When monoclinic iron phosphate (FePO4) is calculated with a learned potential, quasi-harmonic to first order, at constant pressure, on a structure that the potential relaxed and DFT didn't, the C_p at 300 K (MLIP) is 97.8 J/(mol K).
We ran r²SCAN, quasi-harmonic to first order, at constant pressure, with the electrons' part, if any on BaMg2Ge2O7 (space group No. 63) and found that its r2SCAN-calculated heat capacity Cp at 300 K is 222 J/(mol K).
When ordered K2Se0.25S0.75 (space group No. 221) is calculated with DFT-PBEsol, the average linear thermal expansion coefficient at 300 K is 26.12 10⁻⁶/K, the mode-averaged Grüneisen parameter at T = 300 K is 1.307, the C_p at 300 K is 74.76 J/(mol K), the entropy at 298.15 K is 121.17 J/(mol K), the mean clamped-ion dielectric constant is 3.216 and the orientationally averaged refractive index in the long-wavelength limit is 1.794.
When La3Th5P8 (space group C2/m) is calculated with PBEsol, quasi-harmonic to first order, at constant pressure, with the electrons' part, if any, the isobaric heat capacity C_p at 300 K (PBEsol) is 381 J/(mol K).
We ran PET-OMAD-S (machine-learned potential) on sulvanite Cu3NbTe4 (space group P-43m) and found that its lowest zone-center optical phonon frequency (negative if imaginary) is 50.08 cm-1, its average linear thermal expansion coefficient at 300 K is 12.97 10⁻⁶/K, its mode-averaged Grüneisen parameter at T = 300 K is 0.841, its C_p at 300 K is 193.04 J/(mol K) and its entropy at 298.15 K is 320.32 J/(mol K).
We ran a learned potential, quasi-harmonic to first order, at constant pressure, on a structure that the potential relaxed and DFT didn't on Li2NiMnO4 (space group No. 10) and found that its C_p at 300 K (MLIP) is 153.6 J/(mol K).
We ran PBEsol, harmonic, at constant volume on LuPtSn (space group No. 62) (element: Sn) and found that its vibrational heat capacity at 298 K from PBEsol harmonic phonon calculations is 72.9 J/(mol K).
When Zr4Al3 (space group No. 191) is calculated with PET-MAD corrected by r²SCAN, by thermodynamic integration, the melting temperature is 1786 K, the heat of fusion by a potential corrected by DFT is 184.1 kJ/mol and the volume change on fusion from a machine-learning potential with DFT corrections is 4.6 %.
When IrO2 (P42/mnm) at ambient pressure is measured, the linear thermal expansion coefficient is 1.7 10⁻⁶/K (along c, 300 K) and the heat capacity is 57.3 J/(mol K) (298 K). When IrO2 (tetragonal, P42/mnm) at ambient pressure is measured, the standard entropy is 51 J/(mol K) (298 K). When IrO2 (space group P42/mnm) (at 6 GPa) is calculated with DFT-PBEsol, the lowest zone-center optical phonon frequency (negative if imaginary) is 158.1 cm-1, the average linear thermal expansion coefficient at 300 K is 2.122 10⁻⁶/K, the mode-averaged Grüneisen parameter at T = 300 K is 0.743, the C_p at 300 K is 51.75 J/(mol K) and the entropy at 298.15 K is 48.72 J/(mol K).
When CdZnSeTe (space group R3m) is calculated with PET-OMAD-S (machine-learned potential), the lowest zone-center optical phonon frequency (negative if imaginary) is 36.35 cm-1, the average linear thermal expansion coefficient at 300 K is 5.659 10⁻⁶/K, the mode-averaged Grüneisen parameter at T = 300 K is 0.561, the C_p at 300 K is 96.76 J/(mol K) and the entropy at 298.15 K is 170.56 J/(mol K).
We ran PBEsol, harmonic on CsIBr (space group I4/mmm) and found that its ratio of upper to lower edge frequency of the lowest phonon band gap (PBEsol, 1 if no gap) is 1.29, its zero-point vibrational energy calculated with PBEsol is 11.6 meV/atom and its vibrational contribution to the entropy at T = 298 K from DFT-PBEsol is 177.6 J/(mol K).
When BaSr2Al3Ge3H3 (space group R3) is calculated with DFT-PBEsol, the mean clamped-ion dielectric constant is 14.60, the average linear thermal expansion coefficient at 300 K is 13.48 10⁻⁶/K, the mode-averaged Grüneisen parameter at T = 300 K is 1.187, the C_p at 300 K is 229.3 J/(mol K), the entropy at 298.15 K is 313.2 J/(mol K) and the orientationally averaged refractive index in the long-wavelength limit is 3.821.
We ran PBEsol, harmonic, at constant volume on orthorhombic lithium manganese(III) oxide (LiMnO2) and found that its vibrational heat capacity at 298 K from PBEsol harmonic phonon calculations is 77.6 J/(mol K).
When potassium bismuth sulfide (KBiS2) (space group No. 166) is calculated with PET-OMAD-S (machine-learned potential), the lowest zone-center optical phonon frequency (negative if imaginary) is 73.47 cm-1, the average linear thermal expansion coefficient at 300 K is 21.29 10⁻⁶/K, the in-plane (⊥ c) coefficient of linear thermal expansion at 300 K is 22.14 10⁻⁶/K, the linear thermal expansivity along c at 300 K is 19.59 10⁻⁶/K, the mode-averaged Grüneisen parameter at T = 300 K is 1.700 and the C_p at 300 K is 98.56 J/(mol K).
When Sc3P (space group No. 62) is calculated with a learned potential, quasi-harmonic to first order, at constant pressure, on a structure that the potential relaxed and DFT didn't, the C_p at 300 K (MLIP) is 92.4 J/(mol K).
We ran PET-OMAD-S (machine-learned potential) on delafossite YCuO2 (space group No. 166) and found that its lowest zone-center optical phonon frequency (negative if imaginary) is 139.1 cm-1, its average linear thermal expansion coefficient at 300 K is 2.732 10⁻⁶/K, its mode-averaged Grüneisen parameter at T = 300 K is 0.440, its C_p at 300 K is 81.28 J/(mol K) and its entropy at 298.15 K is 93.56 J/(mol K).
We ran DFT-PBEsol on Ir3Ni (space group No. 187) and found that its lowest zone-center optical phonon frequency (negative if imaginary) is 84.64 cm-1, its average linear thermal expansion coefficient at 300 K is 7.012 10⁻⁶/K, its in-plane (⊥ c) coefficient of linear thermal expansion at 300 K is 5.722 10⁻⁶/K, its linear thermal expansivity along c at 300 K is 9.591 10⁻⁶/K, its mode-averaged Grüneisen parameter at T = 300 K is 2.347 and its C_p at 300 K is 100.32 J/(mol K).
In experiments on Li2TiO3 (C2/c), the heat capacity is 111.1 J/(mol K) (298.15 K, National Bureau of Standards selected value). When beta-Li2TiO3 (space group C2/c) is calculated with r²SCAN+U, harmonic, at constant volume, the harmonic lattice specific heat at T = 298 K at the r²SCAN+U level is 111.0 J/(mol K).
In experiments on SrCl2 (Fm-3m) at ambient pressure, the linear thermal expansion coefficient is 21 10⁻⁶/K (298 K), the heat capacity is 75.6 J/(mol K) (298.15 K, evaluated compilation) and the standard entropy is 117.15 J/(mol K) (298 K). We ran DFT-PBEsol on cubic strontium chloride (SrCl2) (P = 1.5 GPa) and found that its lowest zone-center optical phonon frequency (negative if imaginary) is 155.2 cm-1, its average linear thermal expansion coefficient at 300 K is 18.69 10⁻⁶/K, its mode-averaged Grüneisen parameter at T = 300 K is 1.695, its C_p at 300 K is 73.65 J/(mol K) and its entropy at 298.15 K is 109.53 J/(mol K).
We ran a learned potential, quasi-harmonic to first order, at constant pressure, on a structure that the potential relaxed and DFT didn't on Cr2Ni3B4 (space group No. 71) and found that its C_p at 300 K (MLIP) is 168.3 J/(mol K).
We ran PBEsol, quasi-harmonic to first order, at constant pressure on Cs2NaGaF6 (space group No. 225) and found that its isobaric heat capacity C_p at 300 K (PBEsol) is 237 J/(mol K).
We ran PET-OMAD-S (machine-learned potential) on fluorite-type lutetium dihydride (LuH2) and found that its average linear thermal expansion coefficient at 300 K is -0.214 10⁻⁶/K, its mode-averaged Grüneisen parameter at T = 300 K is -0.042, its C_p at 300 K is 30.72 J/(mol K) and its entropy at 298.15 K is 39.87 J/(mol K).
As measured, Nb0.5Ta0.5 (alloy, Im-3m) has a Sommerfeld coefficient of 6.3 mJ/(mol K²). When TaNb (space group No. 221) is calculated with PBEsol with the coupling to phonons, with spin-orbit coupling, the Sommerfeld coefficient with SOC is 13.53 mJ/(mol K²).
When filled skutterudite LaOs4P12 (element: La) is calculated with PBEsol, harmonic, the ratio of upper to lower edge frequency of the lowest phonon band gap (PBEsol, 1 if no gap) is 1.26, the zero-point vibrational energy calculated with PBEsol is 52.3 meV/atom, the vibrational contribution to the entropy at T = 298 K from DFT-PBEsol is 377 J/(mol K), the La-projected mean phonon frequency from PBEsol is 92 cm-1, the PBEsol average force constant of lanthanum is 78 N/m and the 1D u_rms (La, 0 K, PBEsol) is 0.0373 angstrom.
Experiment gives LaS (Fm-3m) a heat capacity of 11.498 cal/(mol K) (298 K). We ran r²SCAN+rVV10, quasi-harmonic to first order, at constant pressure, with the electrons' part, if any on rock-salt lanthanum monosulfide (LaS) and found that its r2SCAN-calculated heat capacity Cp at 300 K is 48.0 J/(mol K).
We ran DFT-PBEsol on ordered SrSe0.25S0.75 (space group No. 221) and found that its mean clamped-ion dielectric constant is 5.004, its average linear thermal expansion coefficient at 300 K is 13.88 10⁻⁶/K, its mode-averaged Grüneisen parameter at T = 300 K is 1.477, its C_p at 300 K is 48.52 J/(mol K), its entropy at 298.15 K is 71.44 J/(mol K) and its orientationally averaged refractive index in the long-wavelength limit is 2.237.
We ran a learned potential, harmonic, on a structure that the potential relaxed and DFT didn't on Ho2Ni2BeB6 (space group Cmmm) (element: Be) and found that its MLIP ratio of the top to the bottom of the first phonon gap (1 if gapless) is 1.13, its zero-point vibrational energy (ZPVE) from a machine-learning interatomic potential is 78.5 meV/atom, its vibrational entropy at 298 K from a machine-learning potential is 179 J/(mol K), its average vibrational frequency of Be from a machine-learning potential is 416 cm-1 and its √⟨u²⟩ per Cartesian direction for Be at T = 298 K (machine-learned force field) is 0.085 angstrom.
We ran PET-OMAD-S (machine-learned potential) on SrPd (space group No. 63) and found that its lowest zone-center optical phonon frequency (negative if imaginary) is 81.68 cm-1, its average linear thermal expansion coefficient at 300 K is 14.89 10⁻⁶/K, its mode-averaged Grüneisen parameter at T = 300 K is 1.196, its C_p at 300 K is 49.70 J/(mol K) and its entropy at 298.15 K is 91.52 J/(mol K).
When CaAl2Si2 (space group No. 164) is calculated with DFT-PBEsol, the lowest zone-center optical phonon frequency (negative if imaginary) is 121.6 cm-1, the average linear thermal expansion coefficient at 300 K is 11.04 10⁻⁶/K, the in-plane (⊥ c) coefficient of linear thermal expansion at 300 K is 8.637 10⁻⁶/K, the linear thermal expansivity along c at 300 K is 15.86 10⁻⁶/K, the mode-averaged Grüneisen parameter at T = 300 K is 1.178 and the C_p at 300 K is 111.95 J/(mol K).
We ran PBEsol+DMFT at 600 K with a fixed double counting on LaNi4Ga (space group No. 65) (double counting: fixed, kelvin: 600) and found that its magnetic-ion contribution to the states at the poorer edge of the DMFT gap (0 if there is no gap or a wide band sets it) is 0.0 % and its electronic heat capacity coefficient by DMFT is 6.0 mJ/(mol K²).
When Ru2NbAl (space group Fm-3m) is calculated with PBEsol, quasi-harmonic to first order, at constant pressure, the isobaric heat capacity C_p at 300 K (PBEsol) is 91.6 J/(mol K).
When CaZnPF (space group P4/nmm) (temperature: 300) is calculated with self-consistent phonons (a learned potential corrected by r²SCAN, on DFT's structure as the potential relaxed it when warm), the SCPH phonon free energy at 300 K using a machine-learned potential corrected to r2SCAN is -2.0 meV/atom, the S_vib (300 K, SCPH, r2SCAN-corrected MLIP) is 112.0 J/(mol K) and the onset temperature of phonon stability (SCPH, ML potential corrected to r²SCAN) is 0.0 K.